{"formula": "antiperovskite La3InO", "sg": "Pm-3m", "xc": "r2SCAN+rVV10", "atomic volume [Å³ per atom]": 26}
{"formula": "IrCuAl2", "sg": "Cmme", "xc": "HSE06", "atomic volume [Å³ per atom]": 13}
{"formula": "monoclinic PtSc6Se3S2", "sg": "C2/m", "xc": "r²SCAN", "atomic volume [Å³ per atom]": 20}
{"formula": "hexagonal LiAgC2", "sg": "P-6m2", "case": "biaxial ε_∥ = -3%, (0001) plane", "xc": "MACE-MPA-0 (machine-learned potential)", "atomic volume [Å³ per atom]": 17}
{"formula": "CsCoS2", "sg": "Immm", "xc": "r²SCAN", "atomic volume [Å³ per atom]": 29}
{"formula": "rhombohedral manganese carbodiimide (MnCN2)", "sg": "R-3m", "xc": "PBEsol", "atomic volume [Å³ per atom]": 11}
{"formula": "monoclinic Ag8Cu", "sg": "C2/m", "case": "biaxial ε_∥ = +1.5%, (100) plane", "xc": "r²SCAN", "atomic volume [Å³ per atom]": 17}
{"formula": "rhombohedral Pt2NiSi3", "sg": "R3m", "case": "biaxial ε_∥ = -2%, (11-20) plane", "xc": "PBEsol", "atomic volume [Å³ per atom]": 15}
{"formula": "Heusler YCu2In", "sg": "Fm-3m", "xc": "r²SCAN", "atomic volume [Å³ per atom]": 18, "lab value": "volume 17.98 Å³/atom (diffraction)"}
{"formula": "monoclinic Hf2Ti3In2", "sg": "C2/m", "xc": "r²SCAN", "atomic volume [Å³ per atom]": 20}
{"formula": "BaIrxRh1−xIn2 (x = 0.5)", "sg": "Cmcm", "case": "chemically disordered alloy", "xc": "r²SCAN", "atomic volume [Å³ per atom]": 26}
{"formula": "orthorhombic tin monoxide (SnO)", "sg": "Pmn21", "case": "biaxial ε_∥ = -1%, (001) plane", "xc": "LDA", "remark": "doubtful: it relaxed to a cell whose proportions differ from the given one's by over 8%", "atomic volume [Å³ per atom]": 17, "lab value": "unstrained SnO (P4/nmm): volume 17.48 Å³/atom (diffraction)"}
{"formula": "tetragonal Ag5Li3", "sg": "P4/mmm", "case": "biaxial ε_∥ = -1%, (110) plane", "xc": "PET-MAD-S 1.6 (machine-learned potential)", "atomic volume [Å³ per atom]": 17}
{"formula": "orthorhombic LaNiAl3", "sg": "Pnma", "xc": "r²SCAN", "atomic volume [Å³ per atom]": 19}
{"formula": "CuAgIn2S2Se2", "sg": "P1", "xc": "r²SCAN", "atomic volume [Å³ per atom]": 24}
{"formula": "trigonal Rb4Au6Se3S2", "sg": "P31m", "xc": "r2SCAN+rVV10", "atomic volume [Å³ per atom]": 30}